First-principles data

Bi<sub>2</sub>O<sub>8</sub>SSb<sub>4</sub> [P-1] / r²SCAN / lowest zone-centre optic mode frequency (negative when imaginary) 47.38 cm-1
Ag<sub>2</sub>F(10-10) on TiO(20-1) / r²SCAN+rVV10 / work of separation W<sub>sep</sub> 2.56 J m-2 / shortest nearest-neighbor distance across the interface 1.89 Å / work function of the film minus that of the substrate 2.16 eV
GeO<sub>2</sub> (germanium oxide) [I4<sub>1</sub>/amd] / PBE0@PBE / calculated band gap 4.92 eV; vs measured: GeO2 (rutile, P42/mnm): band gap = 4.68 eV (10 K, optical absorption)
Ba3SbO [Pm-3m] / r²SCAN+rVV10 / Ba 5p electron count per atom (filled states) 5.9 / barium 5p band centre (filled states only, Fermi level at zero) -14.70 eV / Sb 5s electron count per atom (filled states) 1.8 / antimony 5s band centre (filled states only, Fermi level at zero) -9.38 eV / Sb 5p electron count per atom (filled states) 4.7 / antimony 5p band centre (filled states only, Fermi level at zero) -2.66 eV
Cu<sub>2</sub>Y<sub>3</sub>Zn<sub>4</sub>, (001)-cut slab, about 8 Å thick (on the ordered crystal's own axes), with La for the outermost Y / r²SCAN / DOS within ~0.2 eV of E<sub>F</sub> 0.996 states/eV per atom
ScHf4N4 [I4/m], face: (0 0 1), rich: N / r²SCAN / E<sub>surf</sub> of the energetically preferred (001) termination in the N-rich limit 1.65 J m-2 / work function Φ of the lowest-energy (001) surface termination at the N-rich limit 2.54 eV
Ce<sub>3</sub>Sb<sub>5</sub>Ti [P6<sub>3</sub>/mcm], 121Sb Mössbauer parameters / r²SCAN+rVV10 / mean IS (vs. InSb) 0.35 mm/s
hexagonal KZnBe$_{3}$F$_{9}$ [P-6c2, #188] / r²SCAN (remark: signs depend on the cell's orientation) / electrooptic constant r<sub>22</sub> -0.41 pm/V
Ba<sub>6</sub>GaN [R-3] / r²SCAN / V/N 45.9 Å3/atom
FeMnNi<sub>4</sub>Pd<sub>2</sub> [Pmm2], neutral nickel monovacancy (VNi) (site 1 of 4), 32-atom cell / GGA-PBEsol / DOS within ~0.4 eV of E<sub>F</sub> 0.913 states/eV per atom / spin polarisation of the electronic states near the Fermi level -20.93 % / M<sub>tot</sub> per cell 37.71 μB / maximum local spin moment 3.474 μB
AsIMgZn [R-3m], temperature: 300 / Boltzmann equation in PET-MAD, on a structure that the potential relaxed and DFT didn't / mean free path above which phonons carry half of the heat at 300 K (Boltzmann transport, machine-learned potential) 14.6 nm
AuFe<sub>2</sub>Zr<sub>6</sub> [Immm] / r²SCAN / ⟨q<sub>Bader</sub>⟩(Zr) 0.99 e / ⟨q<sub>Bader</sub>⟩(Fe) -1.85 e / ⟨q<sub>Bader</sub>⟩(Au) -2.25 e
In<sub>2</sub>SSe<sub>2</sub> [C2/m] / r²SCAN+rVV10 / avg. on-site spring constant k of In 126 N/m / avg. on-site spring constant k of Se 118 N/m / avg. on-site spring constant k of S 92 N/m
N<sub>6</sub>Sr<sub>5</sub>Ti<sub>2</sub> [C2/c], titanium monovacancy (VTi), in the growth that favours it most / r²SCAN with HSE06 band edges (remark: further charges may be stable) / formation energy (charge -2, Fermi level at VBM) 7.11 eV / formation energy (charge -4, Fermi level at VBM) 11.90 eV
TlPb2NpO8 [Cmmm] / r²SCAN / magnitude of the Np spin magnetic moment with spin-orbit coupling 1.02 μB / net μ<sub>spin</sub> (SOC) 1.17 μB per formula unit
Fr5CuPoO2 [P4/mmm] / r²SCAN+rVV10 / calculated min. direct gap 0.31 eV / bandgap calculated with spin–orbit coupling (SOC) 0.30 eV / calculated smallest direct gap including spin–orbit coupling (SOC) 0.31 eV